{"compound": "Cu₃VTe₃S", "space_group": "R3m, #160", "system": "n-type carriers", "method": "r²SCAN+SOC", "remark": "The undoped crystal's own electrons and holes change the coefficient by 10 μV/K or more up to 10¹⁹ per cm³ at 600 K and up to 10²⁰ at 900 K, and the second set's often at heavier doping and lower temperature too. Those values, of which some even have their sign reversed, hang on the gap, and on giving electrons and holes the same relaxation time. r2SCAN usually makes a gap too narrow. HSE06 gives these bands a gap of 0.99 eV", "thermoelectric power at 300 K and a carrier density of 1e+18 cm⁻³ [μV K⁻¹]": -687, "thermoelectric power at 300 K and a carrier density of 1e+19 cm⁻³ [μV K⁻¹]": -489, "thermoelectric power at 300 K and a carrier density of 1e+20 cm⁻³ [μV K⁻¹]": -295, "thermoelectric power at 300 K and a carrier density of 1e+21 cm⁻³ [μV K⁻¹]": -131}
{"compound": "Hf₂Cl₄I₃Br", "space_group": "P1, #1", "method": "HSEsol", "calculated band gap [eV]": 3.43}
{"compound": "Mg₃FeO₄", "space_group": "P2₁/m, #11", "method": "r²SCAN+U", "volume scaling exponent of the magnetic moment": -0.01, "bulk modulus B [GPa]": 157, "lab value": "Mg0.75Fe0.25O (alloy, Fm-3m): bulk modulus 160 GPa (300 K, spin-crossover EOS refit)"}
{"compound": "monolayer Sb2Te3 on Tl(0001)", "method": "r²SCAN+rVV10", "unrelaxed work of separation W_sep [J/m2]": 0.518, "vertical distance between the monolayer and the surface [Å]": 3.00, "work function Φ of the contact [eV]": 3.63}
{"compound": "CsRb₂CrF₆", "space_group": "P1̄, #2", "method": "hybrid DFT (HSE06)", "calculated minimum vertical gap between the valence and conduction bands [eV]": 5.98}
{"compound": "Ag5VS4F2", "space_group": "Amm2", "system": "electrons", "method": "r²SCAN+SOC", "remark": "The undoped crystal's own electrons and holes change the coefficient by 10 μV/K or more up to 10¹⁹ per cm³ at 600 K and up to 10²⁰ at 900 K, and the second set's often at heavier doping and lower temperature too. Those values, of which some even have their sign reversed, hang on the gap, and on giving electrons and holes the same relaxation time. r2SCAN usually makes a gap too narrow. HSE06 gives these bands a gap of 1.10 eV", "thermoelectric power at 300 K and a carrier density of 1e+18 cm⁻³ [μV K⁻¹]": -481, "thermoelectric power at 300 K and a carrier density of 1e+19 cm⁻³ [μV K⁻¹]": -286, "thermoelectric power at 300 K and a carrier density of 1e+20 cm⁻³ [μV K⁻¹]": -119, "thermoelectric power at 300 K and a carrier density of 1e+21 cm⁻³ [μV K⁻¹]": -46}
{"compound": "SrRu2Zn2B", "space_group": "P4/mmm", "method": "DFT (r2SCAN)", "interband part of Im ε(ω) at a photon energy of 3 eV": 11, "interband part of Im ε(ω) at a photon energy of 5 eV": 4.3}
{"compound": "Fe2Rh3Zn", "space_group": "P4/mmm", "method": "DFT (r2SCAN)", "K_0 [GPa]": 210}
{"compound": "BaCaVF₆", "space_group": "P3̄1c, #163", "method": "r²SCAN+U", "B/G": 3.21, "speed of sound (longitudinal) [km/s]": 4.73, "transverse elastic wave velocity v_t [km/s]": 2.22, "average elastic wave velocity v_m [km/s]": 2.50, "Θ_D [K]": 287, "minimum lattice thermal conductivity κ_min [W m⁻¹ K⁻¹]": 0.76}
{"compound": "VHf₂TaC₄", "space_group": "R3̄m, #166", "system": "neutral nitrogen interstitial defect, 32 atoms per supercell", "method": "HISS", "near-Fermi-level density of states (DOS, window half-width ≈ 0.4 eV) [states/eV per atom]": 0.218}
{"compound": "Sb₂Si₃S₆", "space_group": "P1̄, #2", "method": "DFT (r2SCAN)", "electronic dielectric permittivity ε_el (r2SCAN meta-GGA)": 5.53}
{"compound": "Cs₂Ru(NO)(C₂O₄)Cl₃", "space_group": "P1̄, #2", "method": "DFT (r2SCAN)", "B/G": 2.25, "speed of sound (longitudinal) [km/s]": 2.63, "transverse elastic wave velocity v_t [km/s]": 1.39, "average elastic wave velocity v_m [km/s]": 1.55, "Θ_D [K]": 167, "minimum lattice thermal conductivity κ_min [W m⁻¹ K⁻¹]": 0.39}
{"compound": "K₃La(BO₃)₂", "space_group": "Pnnm, #58", "method": "r²SCAN shifted to the HSE06 gap", "RI at 589 nm (along a)": 1.62, "index of refraction along b at a wavelength of 589 nm": 1.66, "refractive index along the c axis at 589 nm": 1.66}
{"compound": "CeVF6", "space_group": "C2/m", "method": "r²SCAN+U", "E(VB) − E(VB−1) in the spin channel of the valence-band maximum [eV]": 0.93}
{"compound": "SrTiF6", "space_group": "Fm-3m", "system": "electrons", "method": "HSE06+SOC", "remark": "The electrons are so heavy that they may hop rather than move in bands, which the calculation assumes", "thermoelectric power at 900 K and a carrier density of 1e+18 cm⁻³ [μV K⁻¹]": -880, "thermoelectric power at 900 K and a carrier density of 1e+19 cm⁻³ [μV K⁻¹]": -682, "thermoelectric power at 900 K and a carrier density of 1e+20 cm⁻³ [μV K⁻¹]": -483, "thermoelectric power at 900 K and a carrier density of 1e+21 cm⁻³ [μV K⁻¹]": -283}
{"compound": "Y₂GeRuO₈", "space_group": "C2, #5", "method": "DFT (r2SCAN)", "abs(C_Q) for Ru [MHz]": 150, "highest NQR transition frequency for Ru [MHz]": 44.7}